According to a hybrid's calculation of manganese's light (HSE06 ΔSCF on r²SCAN+U's structure, scaled to measurement), TlZnAsO4 (P21) has an energy of Mn²⁺'s emission of 2.231 eV.
According to a hybrid's calculation of manganese's light (HSE06 ΔSCF on r²SCAN+U's structure, scaled to measurement), BaCaAlO3Cl (P4/nmm) (ion: Mn2+, site: Ca) has an energy of Mn²⁺'s emission of 1.546 eV.